DFT results

## AlCaSiN3 [P21]
r²SCAN results
ΔE_hull: 0.0 meV per atom
cohesion energy: 5.64 eV per atom
mass density: 3.25 g cm⁻³
experiment: AlCaSiN3 (Cmc21): density = 3.26 g/cm³ (Eu2+-activated phosphor)

## PdC6N4H8Cl2 [P-1]
r2SCAN+rVV10 results
number of electrons in occupied 1s states per H atom: 0.6
centre of gravity of the occupied H 1s states with respect to the top of the valence band: -7.24 eV
number of electrons in occupied 3p states per Cl atom: 5.5
centre of gravity of the occupied Cl 3p states with respect to the top of the valence band: -2.10 eV

## Sr3SiO [Pnma]
r²SCAN results
calculated E_g (direct): 0.591 eV
experiment: band gap = 0.84 eV (powder, diffuse reflectance)

## WInYO6 [P42nm], holes
r2SCAN with spin–orbit coupling results
thermopower S with 1e+18 carriers/cm³ at 300 K: 606 uV/K
thermopower S with 1e+19 carriers/cm³ at 300 K: 408 uV/K
thermopower S with 1e+20 carriers/cm³ at 300 K: 217 uV/K
thermopower S with 1e+21 carriers/cm³ at 300 K: 64 uV/K

## CdSnAsP [I212121]
r2SCAN+rVV10 and r2SCAN results
α_e: 0.059
electron-polaron binding energy E_b: 1.9 meV
electron polaron effective mass: 0.038 m₀
valence-band Fröhlich constant: 0.153
hole polaron binding energy: 4.9 meV
average longitudinal optical (LO) phonon energy: 32 meV

## ordered In0.25Al0.75Te [P63mc], holes
r2SCAN with spin–orbit coupling results
remark: The undoped crystal's own electrons and holes change the coefficient by 10 μV/K or more up to 10¹⁸ per cm³ at 900 K, and the second set's often at heavier doping and lower temperature too. Those values hang on the gap, and on giving electrons and holes the same relaxation time. r2SCAN usually makes a gap too narrow. HSE06 gives these bands a gap of 1.27 eV
thermopower S with 1e+18 carriers/cm³ at 300 K: 429 uV/K
thermopower S with 1e+19 carriers/cm³ at 300 K: 233 uV/K

## Pb2AuSr [Cmcm]
GGA-PBEsol results
mean density of states in a window of roughly ±0.4 eV centred on E_F: 0.423 states/eV per atom

## CaCdSn2Se4 [P2/m], In on Sn's site, site 1f at 0 0.5 0.5, in the growth that favours it most
r2SCAN+rVV10 with HSE06 band edges results
remark: further charges may be stable
E_form at the VBM (q = +1): -0.10 eV
E_form at the VBM (q = -1): 0.41 eV

## BaAg3F6 [Cmmm]
r²SCAN results
ΔE_hull: 57 meV per atom
cohesion energy: 3.66 eV per atom
mass density: 5.27 g cm⁻³

## F-43m InP(110)/P-4m2 AlGaAs2(100) [zincblende (110)] heterojunction
r2SCAN+rVV10 with dielectric-dependent hybrid r2SCAN band edges results
remark: not checked against measurements
valence band discontinuity ΔE_v (positive if higher in InP): -0.12 eV
conduction band discontinuity ΔE_c (positive if higher in InP): -0.44 eV

## YNb3O6 [P-62m]
HSE results
calculated VBM–CBM gap: 1.92 eV

## ordered Cd0.6Hg0.4S0.8Te0.2 [Imm2], under biaxial strain of -3% in the (100) plane
Stillinger-Weber (force field) results
frequency of the lowest Γ-point optical mode (negative values denote imaginary frequencies): 44.66 cm⁻¹

## In7Zn [Fm-3m]
r²SCAN results
Im ε_inter at ħω = 0.5 eV: 118
Im ε_inter at ħω = 0.75 eV: 57
Im ε_inter at ħω = 1 eV: 37
Im ε_inter at ħω = 1.25 eV: 39
Im ε_inter at ħω = 1.5 eV: 37
Im ε_inter at ħω = 2 eV: 14

## PtFeO4 [Cmmm]
r2SCAN+U results
heat of formation: -1.05 eV per atom

## RaLa2Fe2O7 [I4/mmm]
r2SCAN+U shifted to the HSE06 gap results
direct optical absorption onset E_onset at 1 μm⁻¹: 3.88 eV
calculated onset–gap separation (E_onset − E_gap): 0.16 eV
direct optical absorption onset E_onset at 10 μm⁻¹: 3.99 eV
direct absorption coefficient at 589 nm: 0.00 per μm
ideal solar cell efficiency for a 0.5 μm thick absorber with direct absorption only: 0.1 %

## C8H21O4PS [P-1]
r2SCAN+rVV10 results
hole effective mass at 17° from [110]: 31 m₀

## Np3AcTl4O12 [Im-3m]
r²SCAN results
electron density-of-states effective mass: 5.7 m₀
conduction band effective density of states N_c at 300 K: 3.4e+20 cm^-3
gap to the next-higher conduction band in the same spin channel: 0.00 eV
effective mass (holes): 48 m₀
hole density-of-states effective mass: 12 m₀
VB effective density of states at 300 K: 1e+21 cm^-3

## Er2OS2 [P21/c]
r²SCAN results
low-frequency dielectric constant: 16.4

## MoBi2O6 [I-42m]
r²SCAN results
distance between the nearest molybdenum and oxygen atoms: 1.76 Å
distance between the nearest bismuth and oxygen atoms: 2.38 Å

## delafossite CuYO2 [R-3m], (10-10)-oriented surface, d_slab = 6.1 Å
r²SCAN results
WF: 4.50 eV

## Zr3GeAs2 [Immm]
r²SCAN results
As quadrupolar coupling magnitude: 5.23 MHz
highest As NQR frequency: 2.62 MHz

## BiCeNa2S4 [P2/m]
r²SCAN results
electron density-of-states effective mass: 0.65 m₀
conduction band effective density of states N_c at 300 K: 1.3e+19 cm^-3
gap to the next-higher conduction band in the same spin channel: 0.41 eV
energy separation to the opposite-spin conduction band minimum: 0.02 eV
hole density-of-states effective mass: 16 m₀
VB effective density of states at 300 K: 1.5e+21 cm^-3

## monoclinic trirutile Ta2CrO6
r2SCAN+U results
absolute local spin moment on Cr including SOC: 3.06 μB

## CsKTlSb [Amm2]
r2SCAN+rVV10 shifted to the HSE06 gap results
real part of the refractive index for E ∥ a at 589 nm: 3.58
refractive index n_b at 589 nm: 2.50
RI at 589 nm (along c): 3.27

## CaInSn [P63/mmc]
GGA-PBEsol results
average volume per atom: 26.0 Å³ per atom

## SnNi2Sb [P-6m2]
PET-OMat-S (machine-learned potential) results
elastic stiffness c44: 69.09 GPa
Poisson's ratio from the Hill-averaged bulk and shear moduli: 0.323
longitudinal sound speed in the polycrystalline material: 4.507 km s⁻¹
transverse elastic wave velocity in the polycrystal: 2.305 km s⁻¹
θ_D^el: 296.9 K

## a-Ti0.88Mg0.12O1.88
r2SCAN+rVV10 results
remark: a learned potential made the glass; this method failed its lab check; its conductivities tend to be low
thermal conductivity at 100 K from Allen-Feldman theory: 0.568 W m⁻¹ K⁻¹
thermal conductivity at 150 K from Allen-Feldman theory: 0.842 W m⁻¹ K⁻¹
thermal conductivity at 200 K from Allen-Feldman theory: 1.04 W m⁻¹ K⁻¹
thermal conductivity at 250 K from Allen-Feldman theory: 1.18 W m⁻¹ K⁻¹
thermal conductivity at 400 K from Allen-Feldman theory: 1.40 W m⁻¹ K⁻¹
thermal conductivity at 500 K from Allen-Feldman theory: 1.47 W m⁻¹ K⁻¹

## Mo3V4Nb [Pmmm]
r²SCAN results
modulus of elasticity in shear: 36.5 GPa
elastic modulus: 104 GPa
Poisson ratio (ν): 0.42
mass density: 8.30 g cm⁻³
bulk modulus: 219 GPa
universal anisotropy: 3.7

## GaZnSb2 [I-42d]
r2SCAN+rVV10 results
distance between the nearest zinc and antimony atoms: 2.61 Å
distance between the nearest gallium and antimony atoms: 2.64 Å

## Al2SrBa2As4 [C2/m], conduction-band electrons
HSE06 with spin–orbit coupling results
thermopower S with 1e+18 carriers/cm³ at 300 K: -394 uV/K
thermopower S with 1e+19 carriers/cm³ at 300 K: -206 uV/K
thermopower S with 1e+20 carriers/cm³ at 300 K: -70 uV/K

## RbHgTe [Imm2]
r2SCAN+rVV10 results
average Bader volume per Rb atom: 28.4 Å^3
average Bader volume per Hg atom: 29.7 Å^3
average Bader volume per Te atom: 46.1 Å^3

## PtPd2B [Pmmn]
r²SCAN results
CIE L*: 81
CIE 1976 a* coordinate: 0.00
CIELAB yellow-blue coordinate b*: 7
CIELAB chroma C*: 7